| compound | space group | case | method | result | measured |
|---|---|---|---|---|---|
| LaAu3Ge | Cm | - | r2SCAN | average QTAIM atomic volume of La 22.3 Å³; average QTAIM atomic volume of Au 23.3 Å³; average QTAIM atomic volume of Ge 16.4 Å³ | - |
| O8Sb3Ta | Pc | - | r2SCAN | calculated derivative of the smallest direct gap with respect to ln V -0.53 eV; bulk modulus −V(∂P/∂V) 91.1 GPa | - |
| intermetallic WFe2Ni2 | C2/m | - | r2SCAN | net magnetization 1.02 T; spin polarization at EF -51 % | - |
| intermetallic Sc6NiGa5 | Cmmm | - | r2SCAN | V/N 18 Å3/atom | - |
| intermetallic Y3Pd8In | R3m | - | r2SCAN | spectral width of the indefinite-permittivity range 0.00 eV; average interband dielectric loss factor ε″ over the 800–2500 nm band 38 | - |
| lithium cobalt manganese oxide LiCoMnO4 | Imma | - | r2SCAN | shear modulus of elasticity 81 GPa; Young modulus 208 GPa | - |
| LiPo2Ra | P4/nmm | - | r2SCAN+rVV10 | unscreened intraband plasma energy 4.17 eV; minimum principal-axis bare plasma energy ħω_p,min 0.08 eV; energy of the lowest plasmon mode 2.01 eV; optical transparency window width ΔE above the plasmon 0.70 eV; solar absorptivity of the opaque material 55 %; luminous transmittance T_lum for a 10 nm thin film 88 % | - |
| AtBaH2 | Fmmm | - | r2SCAN+rVV10 shifted to the HSE06 gap | refractive index extrapolated to infinite wavelength 2.01; ε∞ 4.03; index of refraction n for 589 nm light 2.08; Δn(λ → ∞) 0.050; 589 nm birefringence 0.045; reciprocal dispersive power 18 | - |
| lithium oxide Li2O | Pnma | Ir_Li center (3-fold site), with 6.25% iridium | DD-RSH-CAM | calculated maximum gap around the Fermi energy 5.808 eV; calculated energy of the lowest unoccupied state relative to the highest occupied state 5.808 eV | undoped Li2O (Fm-3m): band gap 8.0 eV |
| magnesium molybdenum fluoride MgMoF5 | P2_1/c | - | r2SCAN+U | hole effective mass along b 16 m0; hole eff. mass (8° from [101]) 19 m0; hole eff. mass (16° from [10−1]) 38 m0 | - |
| K2LiInF6 | Fm-3m | - | r2SCAN | theoretical density 3.77 g cm⁻³; formation energy ΔEcp relative to the most competing phases -11 meV per atom; cohesive energy of the solid 4.13 eV per atom | - |
| copper magnesium indium selenide CuMg2InSe4 | Cm | (001) face, outermost layer Mg, subsurface Se and, on the other side, outermost layer Cu, subsurface Se | r2SCAN+rVV10 | mean surface energy γ 0.54 J/m^2; mean direction-averaged surface stress (tensile positive) -0.3 N/m | - |